Measured properties

formula, source, volume of the unit cell
"KPb2C2O6F (P63/mmc, Z = 2, 296 K, diffraction)", lab-measured, "338.9 Å³, or 14.12 Å³ per atom"
"CeOs2 (C15 Cu2Mg type, Fd-3m, Z = 8)", lab-measured, "437.8 Å³, or 18.24 Å³ per atom"
"Gd3InN (cubic, Pm-3m, Z = 1)", lab-measured, "115 Å³, or 23.00 Å³ per atom"
"Ba2Mn3Se6O18 (P21/c, 58 atoms per cell, diffraction)", lab-measured, "873 Å³, or 15.05 Å³ per atom"
"VTe2 (CdI2 type, P-3m1, Z = 1)", lab-measured, "75.49 Å³, or 25.16 Å³ per atom"
"CaPd2Si2 (I4/mmm, 10 atoms per cell)", lab-measured, "174 Å³, or 17.40 Å³ per atom"
"Gd2CuO4 (I4/mmm, 14 atoms per cell, diffraction)", lab-measured, "178.6 Å³, or 12.75 Å³ per atom"
"GaSb (zinc blende, F-43m, 8 atoms per cell)", lab-measured, "229 Å³, or 28.62 Å³ per atom"
"KCoF3 (cubic perovskite, Pm-3m, Z = 1, X-ray diffraction)", lab-measured, "67.47 Å³, or 13.49 Å³ per atom"
"KNbO3 (cubic perovskite, Pm-3m, Z = 1, 753 K)", lab-measured, "65.09 Å³, or 13.02 Å³ per atom"
"ZnTiO3 (ecandrewsite (ilmenite type), R-3, hexagonal axes, 30 atoms per cell, powder)", lab-measured, "310.7 Å³, or 10.36 Å³ per atom"
"CsCl (CsCl type, Pm-3m, 2 atoms per cell, 298 K, X-ray diffraction)", lab-measured, "69.99 Å³, or 34.99 Å³ per atom"
"Cu3Au (Pm-3m, 4 atoms per cell)", lab-measured, "52.52 Å³, or 13.13 Å³ per atom"
"PrSn3 (Pm-3m, 4 atoms per cell, 293 K, X-ray diffraction)", lab-measured, "104.9 Å³, or 26.22 Å³ per atom"
"ErPt3 (Pm-3m, Z = 1, X-ray powder diffraction)", lab-measured, "66.53 Å³, or 16.63 Å³ per atom"
"DyFe2Ge2 (CeAl2Ga2 type, I4/mmm, Z = 2)", lab-measured, "163.6 Å³, or 16.36 Å³ per atom"